DFT results

PBEsol predicts that monoclinic RuPt4Ni3Si4 in No. 6 has an average volume per atom of 12.8 Å3/atom. PBEsol gives monoclinic GeTiO4 in No. 9 (+2% (100) biaxial strain) an average volume per atom of 21.8 Å3/atom. PBEsol predicts that Ru2NiAl in Fm-3m (+0.5% biaxial strain in the (001) plane) has an average volume per atom of 12.6 Å3/atom. r²SCAN+U gives CuMoO4-III in P-1 an average volume per atom of 11.2 Å3/atom. As measured, it has a volume of 11.13 Å³/atom (diffraction). r²SCAN+D3(BJ) gives tetragonal ZrTe in No. 129 an average volume per atom of 25.1 Å3/atom. As measured, ZrTe (P-6m2) has a volume of 23.63 Å³/atom (diffraction). PBEsol predicts that NiAs-type IrSb has an average volume per atom of 19.3 Å3/atom. r²SCAN+U gives monoclinic YFeSc2O6 in No. 7 an average volume per atom of 11.5 Å3/atom. r²SCAN+rVV10 gives monoclinic Rh2Sb2Se5 in No. 8 (NM calculation) an average volume per atom of 24.3 Å3/atom. r2SCAN gives orthorhombic Sr2CuAgF8 in No. 69 an average volume per atom of 14.8 Å3/atom. PBEsol predicts that orthorhombic Co5Ni in No. 65 (under uniaxial strain of -0.8% in the [100] direction) has an average volume per atom of 10.4 Å3/atom. r2SCAN gives orthorhombic CaGa2Se2S2 in No. 66 an average volume per atom of 23.9 Å3/atom. r2SCAN predicts that WMo3VC5 in Amm2 has an average volume per atom of 10.2 Å3/atom.